formula; symmetry; case; method; remark; mean electron effective mass [electron masses]; measured
Mg1 Pb3 Se6 Sn2; P3m1; -; DFT (r2SCAN); doubtful: the gap is so narrow that the bands may be inverted; 0.23; -
Ga2Al2Sb3As; Pmm2; -; DFT (r2SCAN); -; 0.13; -
As1 Br2 Sb1 Sr4; P2/m; -; r2SCAN+rVV10; -; 0.43; -
NiC4O4·4H2O; C2/c; -; r2SCAN+U+rVV10; -; 3.50; -
KHgSbBr6; P312; -; r2SCAN+rVV10; -; 0.73; -
Kr; Fm-3m; -; PBEsol+D3(BJ)+SOC; -; 0.52; Kr (solid, Fm-3m): electron mass 0.5 m_e (from Wannier series of methyl iodide impurity, impurity absorption spectra)
KPd2S3; R-3m; -; DFT (r2SCAN); -; 0.49; -
C16H14Br2S2; P1; -; r2SCAN+rVV10; -; 2.40; -
As8 O18 Th1; C2/c; -; DFT (r2SCAN); -; 7.50; -
Sn2SiS4; P21/c; -; r2SCAN+rVV10; -; 0.78; -
Li7P3S11; P-1; -; DFT (r2SCAN); -; 1.80; -
O7 Pa2 Pb1; R-3m; -; DFT (r2SCAN); -; 1.40; -
NBrCl; P-1; -; DFT-LDA; doubtful; 1.84; -
Cs1 Np3 Rb2 S8; R3m; -; r2SCAN+rVV10; -; 6.00; -
In1 Li2 O4 Rh1; P2/m; -; r2SCAN+D3(BJ)-ATM; -; 0.98; -
In3 O7 P1; R3m; -; DFT (PBEsol); -; 0.28; -
C8H10N16O5; C2/c; -; r2SCAN+rVV10; -; 6.90; -
Al2 Cd1 O4; Imma; +1.5% biaxial strain in the (001) plane; DFT (r2SCAN); -; 0.31; -
Pr3GeO5(PO4); P21/c; -; DFT (r2SCAN); -; 1.00; -
Au1 La1 O3; P21/m; -; optB88-vdW; doubtful; 1.81; -
Al1 As2 Ga1 Si2; P63mc; -; r2SCAN+rVV10, without spin-orbit coupling, over all directions; -; 0.36; -
Au1 Br4 Tl1; C2/m; -; SCAN; -; 0.65; -
F6 Hg3 O2 Si1; P-3m1; -; r2SCAN+rVV10; -; 0.64; -
Co1 Y1 Zn4; F-43m; -; DFT (PBEsol); -; 0.89; -
RbCd4P3; R-3m; -; r2SCAN+rVV10; -; 0.09; -
Br6 Ca1 K2 Mg1; P21/c; -; r2SCAN+rVV10; -; 0.35; -
Cu1 S8 Sc5; F-43m; -; DFT (r2SCAN); -; 0.73; -
Br1 Cl1 P2 Sr4; P2/m; -; WC; doubtful; 0.44; -
C5H5Cl3Ti; P21/m; at 1.5 GPa; HSE06+D3; doubtful; 3.77; -
Au1 C4 Cs3 N4; R3c; -; hybrid DFT (HSE06); -; 1.24; -
Ga1 In1 P2; P3m1; +1.5% biaxial strain in the (0001) plane; DFT (r2SCAN); -; 0.18; Ga1 In1 P2 (alloy, F-43m): electron mass 0.092 m_e (film, optically detected cyclotron resonance)
C6H11Cl13N2Zn6; C2; -; r2SCAN+rVV10; -; 0.67; -